Task: estimate the r2SCAN meta-GGA result for Mo2WB6 (R-3m).
Answer: lowest optical phonon at the zone centre (negative if imaginary) 118.4 cm⁻¹

In experiments on MoTe2 (hexagonal, P63/mmc) at ambient pressure, the density is 7.7 g/cm³ (298 K).
Q: What does r2SCAN+rVV10 give for MoTe2 (#187) (at 2 gigapascals)?
A: The lattice constant a is 3.510 Å, the lattice constant c is 21.35 Å, the density is 7.677 g/cm³, the mean distance to the nearest neighbour is 2.712 Å and the mean distance from the Te site to its 3 nearest neighbours is 2.712 Å.

Experiment gives Hf3N4 (I-43d) a volume of 10.75 Å³/atom (diffraction).
Q: What does PET-OMAD-S (machine-learned potential) give for Hf3N4 (#12)?
A: The volume is 12.9 Å³/atom.

Task: estimate the r2SCAN meta-GGA result for MnCo4Ga3 (Pmmm) (+1.6% biaxial strain in the (100) plane) (remark: doubtful).
Answer: density of states within about 0.2 eV of the Fermi level 0.398 states/eV per atom, spin polarisation near the Fermi level 41.38 % and largest spin moment on one atom 3.323 μB

Task: estimate the r2SCAN+U result for Mn2InTaO6 (#146).
Answer: formation energy -2.43 eV/atom

Task: estimate the EAM (force field) result for NiAg7 (#225).
Answer: longitudinal speed of sound in a polycrystal 3.977 km/s, transverse speed of sound in a polycrystal 1.890 km/s and elastic Debye temperature 248.8 K

Q: What does r2SCAN+rVV10 give for amorphous Ga52Ge28W20 oxide (remark: a learned potential made the glass; the cells have voids)?
A: The density is 4.88 g/cm³.

Task: estimate the r2SCAN+rVV10 result for AgZnGaS3 (Cm).
Answer: shear modulus 25 GPa and Young's modulus 68 GPa

Task: estimate the r2SCAN meta-GGA result for RhSi (10-2) (#14) (Si-terminated, with Rh beneath).
Answer: surface energy 1.46 J/m2

Q: What does r2SCAN meta-GGA give for BaPt2Sb2 (001) (#12) (Sb-terminated, with 2 Pt beneath and, on the other side, Ba-terminated, with Pt beneath)?
A: The mean surface energy is 0.96 J/m² and the mean tensile surface stress averaged over directions is -0.3 N/m.

Q: What does SCAN+rVV10 give for IrAsTe (#31) (-1% (100) biaxial strain)?
A: The volume is 19.7 Å³/atom.

Task: estimate the r2SCAN with HSE06 band edges result for a F vacancy (V_F) in SrSc2F8 (#12) (4i site, fractional coordinates 0.39, 0, 0.22, growth regime where this defect forms most readily).
Answer: formation energy with Fermi level in mid gap -2.48 eV